Simulation summary

## MgIn₂S₄ in Fd-3m, no. 227
r2SCAN results
magnetic moment: 0.00 μB per atom

## AgHgSBr in Pmc2₁, no. 26
r²SCAN+rVV10 results
magnetic moment: 0.00 μB per atom

## hcp Ti, at 4.5 GPa
AM05 results
density of states within about 0.2 eV of the Fermi level: 1.023 states/eV per atom

## cubic BP, -1.5% uniaxial strain along [110]
PBEsol results
volume: 11.4 Å³ per atom
lab value: unstrained BP (F-43m): volume = 11.77 Å³/atom (diffraction)